Ga2In2AsSb3 (space group P4mm, no. 99); DFT-PBEsol; cell parameter a 4.130 Å; cell parameter along the c axis 11.50 Å; theoretical density 6.852 g/cc; mean NN distance 2.744 Å
anatase TiO2 (space group I41/amd); DFT-HSE06; cell parameter a 3.762 Å; cell parameter along the c axis 9.601 Å; theoretical density 3.903 g/cc; mean NN distance 1.928 Å; mean Ti–neighbor distance (6 nearest neighbors) 1.945 Å; vs measured: a = 3.787, c = 9.539 Å (powder X-ray diffraction), density = 3.9 g/cm³ (anatase, specific gravity)
Al2Zr2TeSe (space group P4mm), +2% biaxial strain in the (110) plane; DFT-r2SCAN; cell parameter a 4.538 Å; cell parameter along the c axis 6.483 Å; theoretical density 5.516 g/cc; mean NN distance 2.720 Å; shortest Se–neighbor distance in the first coordination shell 2.599 Å; distance from Se to its farthest first-shell neighbor 3.289 Å
Pb3Zn2STe4 (space group R3m), at 3 GPa; DFT-r2SCAN; cell parameter a 4.223 Å; cell parameter along the c axis 52.96 Å; theoretical density 7.885 g/cc; mean NN distance 2.890 Å; shortest Zn–neighbor distance in the first coordination shell 2.721 Å; distance from Zn to its farthest first-shell neighbor 3.008 Å
C14H12N2Se4 (space group P-1, no. 2), at 2 GPa; HSE06+D3; cell parameter a 4.380 Å; unit cell dimension b 8.901 Å; cell parameter along the c axis 9.149 Å; theoretical density 2.514 g/cc; mean NN distance 1.212 Å; mean radius of the first coordination shell around the selenium site 1.827 Å
α-CoI2; revTPSS (remark: it relaxed far from the starting structure); cell parameter a 4.004 Å; cell parameter along the c axis 8.315 Å; vs measured: a = 3.96, c = 6.65 Å (CdI2 type)
Sn2S3Te (space group P-3m1), +0.5% biaxial strain in the (0001) plane; r2SCAN+D3(BJ); cell parameter a 7.576 Å; cell parameter along the c axis 6.235 Å; theoretical density 4.943 g/cc; mean NN distance 2.649 Å; shortest S–neighbor distance in the first coordination shell 2.606 Å; distance from S to its farthest first-shell neighbor 2.607 Å
CaTaN2 (space group R-3m); DFT-r2SCAN; cell parameter a 3.164 Å; cell parameter along the c axis 16.63 Å; theoretical density 8.605 g/cc; mean NN distance 2.236 Å